Experimental results

According to lab measurements, PbCN2 (Pna21, 16 atoms per cell, diffraction) has a unit cell volume of 251.9 Å³.
According to lab measurements, Be13Th (D2_3, Fm-3c, Z = 8) has a unit cell volume of 1131 Å³.
In the laboratory, Ba11Sb10 (Immm, Z = 4, diffraction) shows a unit cell volume of 3243 Å³.
According to lab measurements, Ca2Nb2O6F (Fd-3m, Z = 8, diffraction) has a unit cell volume of 1139 Å³.
According to lab measurements, InPr3C (cubic antiperovskite, Pm-3m, Z = 1) has a unit cell volume of 131.9 Å³.
According to lab measurements, Cs2AgYbCl6 (elpasolite (cubic K2NaAlF6 type), Fm-3m, 40 atoms per cell, powder X-ray diffraction) has a unit cell volume of 1206 Å³.
In the laboratory, Rh (cF4, Fm-3m, 4 atoms per cell) shows a unit cell volume of 55.06 Å³.
In the laboratory, C4H13GaN2 (P-1, 40 atoms per cell, 213 K, diffraction) shows a unit cell volume of 386 Å³.
In the laboratory, CuS (covellite, P63/mmc, 12 atoms per cell) shows a unit cell volume of 200.5 Å³.
According to lab measurements, PrCo2B2C (tetragonal body-centred borocarbide, I4/mmm, 12 atoms per cell, single crystal, single-crystal X-ray diffraction) has a unit cell volume of 135.3 Å³.
According to lab measurements, NaMnP (P4/nmm, Z = 2, neutron powder diffraction) has a unit cell volume of 114.9 Å³.
In the laboratory, ThB12 (UB12 type, Fm-3m, 52 atoms per cell, powder, prepared at 65 kbar, X-ray diffraction) shows a unit cell volume of 441.1 Å³.
In the laboratory, Sr2InSbO6 (cubic, Fm-3m, Z = 4) shows a unit cell volume of 531 Å³.
According to lab measurements, DySF (P4/nmm, 6 atoms per cell, X-ray diffraction) has a unit cell volume of 97.82 Å³.
In the laboratory, Yb2CdS4 (Fd-3m, 56 atoms per cell, experimental value from ICSD) shows a unit cell volume of 1351 Å³.
According to lab measurements, Na4Cd2Si3O10 (C2/c, 76 atoms per cell, diffraction) has a unit cell volume of 1006 Å³.
According to lab measurements, C8H9NO6 (P-1, 48 atoms per cell, 296 K, diffraction) has a unit cell volume of 461.2 Å³.
In the laboratory, C21H21OP (R3, hexagonal axes, Z = 3, 293 K, diffraction) shows a unit cell volume of 1318 Å³.
According to lab measurements, MgCu2TeO12 (P-31m, 16 atoms per cell, diffraction) has a unit cell volume of 237.9 Å³.
In the laboratory, FeGa3 (tetragonal, P42/mnm, 16 atoms per cell, powder XRD) shows a unit cell volume of 257.6 Å³.
According to lab measurements, GeV4Se8 (cubic, F-43m, 52 atoms per cell) has a unit cell volume of 1042 Å³.
According to lab measurements, TaAgN2 (R-3m, hexagonal axes, Z = 3, powder) has a unit cell volume of 160.7 Å³.
In the laboratory, La3Ru8B6 (Ca3Rh8B6-type orthorhombic, Fmmm, 68 atoms per cell, powder XRD) shows a unit cell volume of 956.9 Å³.
In the laboratory, NaGdS2 (R-3m, hexagonal axes, 12 atoms per cell, powder, diffraction) shows a unit cell volume of 279.2 Å³.